Computed values

According to r2SCAN with spin–orbit coupling, ordered HgSe0.5S0.5 (#122) (remark: The undoped crystal's own electrons and holes change the coefficient by 10 μV/K or more up to 10¹⁹ per cm³ at 300 K, up to 10²⁰ at 600 K and up to 10²⁰ at 900 K, and the second set's often at heavier doping and lower temperature too. Those values, of which some even have their sign reversed, hang on the gap, and on giving electrons and holes the same relaxation time. r2SCAN can close a real gap. HSE06 gives these bands a gap of 0.01 eV) has an undoped thermopower S at 300 K with relaxation time inversely proportional to the DOS of -70 μV K⁻¹, an undoped thermopower S at 600 K with relaxation time inversely proportional to the DOS of -56 μV K⁻¹ and an undoped thermopower S at 900 K with relaxation time inversely proportional to the DOS of -49 μV K⁻¹. In the lab, unstrained TiSe2 (1T, normal state (1x1x1), P-3m1) shows a band gap of 0.08 eV (300 K, ARPES). At the r2SCAN+rVV10 level, titanium(IV) selenide (TiSe2) (#186) (under biaxial strain of -1% in the (0001) plane) shows a calculated energy gap of 0.00 eV. According to r2SCAN with spin–orbit coupling, n-type conduction in rocksalt thulium monoantimonide (remark: The undoped crystal's own electrons and holes change the coefficient by 10 μV/K or more up to 10²⁰ per cm³ at 300 K, up to 10²¹ at 600 K and up to 10²¹ at 900 K, and the second set's often at heavier doping and lower temperature too. Those values hang on the overlap, and on giving electrons and holes the same relaxation time. r2SCAN can close a real gap. In the DFT code and without spin-orbit coupling, HSE06 gives these bands no gap) has a largest ratio of power factor to scattering time at 300 K of 1.4 ×10¹⁰ W/(m K² s), a largest ratio of power factor to scattering time at 600 K of 5.4 ×10¹⁰ W/(m K² s) and a largest ratio of power factor to scattering time at 900 K of 12 ×10¹⁰ W/(m K² s). At the r²SCAN level, Ni9PdAl2 intermetallic (#123) shows a Drude plasma frequency of 4.32 eV, a √⟨v_F²⟩ of 3.40 ×10⁵ m/s, a product of resistivity and mean free path of 11.0 ×10⁻¹⁶ Ω m², a lowest Drude plasma frequency of 3.90 eV, a maximum plasma energy ħω_p of 4.51 eV and a resistivity scaling figure of merit ρλ for the best axis of 9.95 ×10⁻¹⁶ Ω m². At the PBE0 level, the H_i-F_O associate in θ-aluminum(III) oxide shows a transition level (2+/0) above Ev of 4.03 eV and a transition level (0/2-) above Ev of 6.93 eV. At the DD-RSH-CAM level, Zn_i in B-ditantalum pentoxide (#15) (remark: further charges may be stable) shows a no-phonon line energy for hole trapping by the defect in charge state +1 of 4.95 eV, a relaxation energy for hole capture in charge state +1 of 0.68 eV, a ⟨ħω⟩ (h⁺ capture, initial q = +1) of 91 meV, a Huang–Rhys factor S (lower bound, hole capture, q = +1) of 7.5, a classical barrier for nonradiative hole capture in charge state +1 of 6.67 eV and an Eem (radiative h⁺ capture, initial charge +1) of 4.26 eV. According to HSE, the (001) face of CCa4N4 (#62) (Ca-terminated, with N beneath, from the bulk band edges) has a CBM depth below vacuum of -0.49 eV. At the r2SCAN+rVV10 with HSE06 band edges level, La_Hg in ordered Mg0.25Hg0.75Se (#215) (under the most favorable growth conditions for the defect) shows a ΔHf (EF = E_VBM + Eg/2) of 0.83 eV. At the HSEsol level, PbSn2S3 (lead tin sulfide) (#164) (-1.5% uniaxial deformation along [1-100]) shows a calculated energy gap of 0.00 eV. At the r²SCAN level, HNaO4SiZn (#19) shows a phonon cut-off frequency ν_max of 2924 1/cm, a highest LO phonon frequency at Γ of 2924 1/cm, a phonon band centre of 561 1/cm, a TD derived from the average phonon frequency of 1076 K, a largest gap in the vibrational density of states (VDOS) of 1569 1/cm and a zero-point energy (ZPE) of 104.3 meV/atom. According to r²SCAN, Ca2Mg3Au2In intermetallic (#8) has a lightness (L*) of 82, an a* coordinate in CIELAB color space of 0.00, a colour coordinate b* of -3 and a chroma (C*ab) of 3. According to r²SCAN, caesium hydrogen monofluorophosphate (CsHPO3F) (#2) has a cesium 5p occupation number per atom of 6.0, an occupied Cs 5p band center relative to the valence band maximum of -5.51 eV, a hydrogen 1s occupation number per atom of 0.4, an occupied H 1s band center relative to the valence band maximum of -7.68 eV, a phosphorus 3p occupation number per atom of 1.1 and an occupied P 3p band center relative to the valence band maximum of -4.78 eV. According to r²SCAN, Co2WAl (P4/mmm) has an ε2 at 0.5 eV excluding the intraband (Drude) term of 25, an ε2 at 0.75 eV excluding the intraband (Drude) term of 24, an ε2 at 1 eV excluding the intraband (Drude) term of 35, an ε2 at 1.25 eV excluding the intraband (Drude) term of 31, an ε2 at 1.5 eV excluding the intraband (Drude) term of 29 and an ε2 at 2 eV excluding the intraband (Drude) term of 23. According to r2SCAN+rVV10, C21H15NS2 (#2) has a nearest-neighbour C–H distance of 1.08 Å, a nearest-neighbour C–N distance of 1.31 Å, a minimum C–C interatomic distance of 1.36 Å and a nearest-neighbour C–S distance of 1.73 Å. At the HSE level, the Si_Zr-Cl_O associate in monoclinic zirconium(IV) oxide (#14) (remark: Cl_O–Si_Zr(+5) can rearrange into a lower defect; Cl_O–Si_Zr(+5) may not be converged; the host may rearrange around Cl_O–Si_Zr(+5)) shows a M_tot (q = +5) of 0 Bohr magnetons. At the r2SCAN with HSE06 band edges level, Co_La in AgLa3S7Si (#173) (remark: further charges may be stable) shows a double donor level (2+/+) above Ev of 0.37 eV, a double donor level (2+/+) below Ec of 2.43 eV, a transition level (+/-) above Ev of 0.55 eV, a transition level (+/-) below Ec of 2.25 eV, a double acceptor level (-/2-) above Ev of 2.01 eV and a double acceptor level (-/2-) below Ec of 0.78 eV. According to r²SCAN, AsBCa3O3 (#194) has a mean longitudinal optical phonon energy of 44 meV. According to r2SCAN+U, B2MnO6Sr (#148) has a B/G ratio of 2.15, a speed of longitudinal sound waves of 7.15 km s⁻¹, a transverse sound velocity of 3.83 km s⁻¹, an average sound velocity of 4.28 km s⁻¹, a θD of 575 K and an amorphous limit of the lattice thermal conductivity of 1.7 W/m-K. According to r2SCAN+rVV10 shifted to the HSE06 gap, AcSbTe4Tl2 (#10) has a refractive index at 589 nm for light polarized at 50° to a of 5.61, a refractive index along the b axis at 589 nm of 5.87 and a principal index of refraction at λ = 589 nm with vibration direction 31° from c of 5.65. At the r2SCAN with HSE06's shift level, melt-quenched amorphous (ZrO2)0.42(TeO2)0.58 (remark: a learned potential made the glass) shows a refractive index at a wavelength of 633 nm of 2.116. Experimentally, CuSO4 (Pnma) has a highest zone-centre phonon of 1195 cm⁻¹ (powder, Raman). At the r2SCAN+rVV10 level, cupric sulfate (CuSO4) (#11) (remark: without LO-TO splitting) shows a maximum zone-center phonon frequency (no LO-TO splitting) of 1213 1/cm. According to r²SCAN, SrCu2Ge (R-3m) (on the lattice of SrCu2Sn) has a mean nearest-neighbor separation of 2.691 Å and a mean bond length between the Ge site and its 6 nearest neighbours of 2.597 Å. According to r²SCAN, dithallium sulfide (Tl2S) (#164) has a minimum optical phonon frequency ω_min at the Γ point (imaginary modes negative) of 44.57 1/cm. According to HSE06+D3(BJ), ClHoS (#59) (-0.75% uniaxial deformation along [001]) (remark: doubtful) has a calculated energy gap of 3.68 eV.